First-principles data

1. 4H-carborundum (P6<sub>3</sub>mc), point defect O<sub>C</sub>, site 2b at 1/3 2/3 0.44: r²SCAN with HSE06 band edges (remark: further charges may be stable) unpaired electrons (charge +2) 0.00, unpaired electrons (charge +1) 1, unpaired electrons (charge 0) 0.00
2. NbSe<sub>2</sub>Br<sub>2</sub> (C2/m): r²SCAN+SOC (remark: The undoped crystal's own electrons and holes change the coefficient by 10 μV/K or more up to 10¹⁹ per cm³ at 900 K, and the second set's often at heavier doping and lower temperature too. Those values, of which some even have their sign reversed, hang on the gap, and on giving electrons and holes the same relaxation time. r2SCAN usually makes a gap too narrow. HSE06 gives these bands a gap of 1.73 eV) undoped Seebeck coefficient (best conducting, 600 K) -998 μV/K, undoped Seebeck coefficient (best conducting, 900 K) -717 μV/K, undoped Seebeck coefficient (second, 600 K) 568 μV/K, undoped Seebeck coefficient (second, 900 K) 377 μV/K, undoped Seebeck coefficient (third, 600 K) 419 μV/K, undoped Seebeck coefficient (third, 900 K) 306 μV/K
3. skutterudite CeRu4P12, 300 K: DFT (r2SCAN) lattice thermal conductivity 15 W/(m K), isotopically pure lattice thermal conductivity 16 W/(m K), lattice thermal conductivity in 100 nm grains 8.2 W/(m K), lattice thermal diffusivity 6.7 mm²/s, isochoric heat capacity 2.26 MJ/(m³ K), heat capacity weighted anharmonic linewidth percent of frequency 0.31
4. ScCo<sub>6</sub>Si<sub>4</sub> (P-6m2): DFT (r2SCAN) field gradient Vzz (Sc) -2.24 ×10²¹ V/m², field gradient's asymmetry (Sc) 0.00, quadrupole coupling size (Sc) 11.9 MHz, highest NQR line (Sc) 2.55 MHz
5. Sn<sub>5</sub>F<sub>12</sub> (P2<sub>1</sub>/c): DFT (r2SCAN) electron density of states mass 4.2 m_e, effective density of conduction states at 300 K 2.2e+20 per cm³, distance to the next conduction band 0.00 eV, hole mass 3.0 m_e, hole density of states mass 6.0 m_e, effective density of valence states at 300 K 3.7e+20 per cm³
6. Ca5MnSe6 (C2/m): hybrid DFT (HSE06) calculated band gap 2.97 eV
7. Rb<sub>2</sub>UPuSe<sub>6</sub> (Fm-3m): r²SCAN+rVV10 magnetisation 0.15 T, spin polarisation at Fermi level 97 %
8. chalcopyrite zinc tin diarsenide: r²SCAN0 Debye temperature 299 K [measured: Debye temperature 271 K (from data near 4 K, thermal conductivity)]
9. P2/c InNbO4(110) on F-43m SiC(110): r²SCAN+rVV10 work of separation 2.43 J/m², shortest distance across 1.68 Å, interface dipole -0.88 eV
10. InPO3 (P-421c): r²SCAN+rVV10 electron density of states mass 1.6 m_e, effective density of conduction states at 300 K 5.2e+19 per cm³, distance to the next conduction band 0.18 eV, hole mass 1.2 m_e, hole density of states mass 1.4 m_e, effective density of valence states at 300 K 4e+19 per cm³
11. Mg<sub>5</sub>Ag<sub>2</sub> (C2/c): DFT (r2SCAN) absorption of a small sphere in water (400 to 700 nm) 8.3 μm²/μm³, absorption of a small sphere in water (700 to 1350 nm) 2.6 μm²/μm³
12. La<sub>2</sub>Cu<sub>3</sub>Ag (Fmmm): DFT (r2SCAN) states at the Fermi level 0.59 per eV per atom
13. CuAu-type NiPt, +1.2% biaxial strain in the (100) plane: hybrid DFT (HSE06) density of states within about 0.2 eV of the Fermi level 0.366 states/eV per atom, spin polarisation near the Fermi level -39.33 %, largest spin moment on one atom 1.308 μB, energy relative to the unstrained cell 4.803 meV/atom, mean in-plane stress, positive in tension 4.721 GPa [measured: unstrained Ni0.5Pt0.5 (alloy, Fm-3m): ordered moment 0.28 μB (for Ni, magnetic diffuse neutron scattering)]
14. HgC<sub>4</sub>F<sub>6</sub> (P-1): optB86b-vdW volume 14.3 Å³ per atom [measured: volume 13.73 Å³/atom (110 K, diffraction)]
15. WNb<sub>2</sub>C<sub>2</sub>Si (P6<sub>3</sub>/mmc): DFT (r2SCAN) formation energy -0.31 eV per atom
16. Na<sub>6</sub>(PF<sub>6</sub>)F<sub>6</sub> (P-1): DFT (r2SCAN) net magnetic moment 0.00 μB per atom